Simulation summary

Crystal & Symmetry & System & Theory & Result & expt. \\
\hline
trigonal F6Li2Zr & - & - & r²SCAN+rVV10, Reuss's bound at 300 K & r2SCAN Reuss-averaged bulk modulus at 300 K 61 GPa & - \\
CsCl-type LaZn & Pm-3m & - & r²SCAN & E_form -0.3 eV atom⁻¹ & formation enthalpy -59.99 kJ/mol (powder, 298 K, solution calorimetry in liquid tin) \\
CuNiSn2 & P6_3/mmc & spin-restricted & r²SCAN & density ρ 8.14 g/cc; E_coh 3.86 eV atom⁻¹; electronic DOS g(EF) 0.306 per eV per atom & - \\
rock salt BaSe & Fm-3m & - & GGA-PBEsol & mean atomic volume 35 Å3/atom & volume 35.94 Å³/atom (diffraction) \\
AgCsO2 & Cmcm & - & r²SCAN & density ρ 4.68 g/cc; energy relative to competing phases -38 meV per atom; E_coh 3.07 eV atom⁻¹ & - \\
Au & - & (001) slab, approx. thickness 12 Å, Ta instead of the outermost Au & GGA-PBE & workfunction 4.9 eV & - \\
ClNbO4 & P2_1 & - & r²SCAN & optical dielectric constant 4.62 & - \\
Ru3TaTi2 & P4/mmm & - & r²SCAN & compression modulus 240 GPa & - \\